DFT results

When AlH3Sr in P2_1/m, monoclinic is calculated with HSE06, the theoretical VBM–CBM gap is 1.4 eV.
As measured, ScS (Fm-3m) has a band gap of 0 eV (metallic, no gap). We ran optB88-vdW on NaCl-type scandium monosulfide and found that its theoretical VBM–CBM gap is 0.0 eV.
We ran r2SCAN on hexagonal Cu5Gd and found that its theoretical VBM–CBM gap is 0.0 eV.
In the lab, Ag2O (Pn-3m) at ambient pressure shows a band gap of 1.2 eV. When cuprite-type silver oxide (6 GPa) is calculated with PBEsol (remark: doubtful: the gap is so narrow that the bands may be crossed or inverted), the theoretical VBM–CBM gap is 0.1 eV.
When CI2Lu2 in R-3m, rhombohedral is calculated with HSE06, the theoretical VBM–CBM gap is 1.1 eV.
We ran HSE06 on IrRh2Sn3Ta3 in Imm2, orthorhombic and found that its theoretical VBM–CBM gap is 1.7 eV.
We ran HSE06@PBE on Zn4TeSeS2 in P-42m and found that its theoretical VBM–CBM gap is 2.1 eV.
We ran HSE06 on InIrS3 in P21/c and found that its theoretical VBM–CBM gap is 2.0 eV.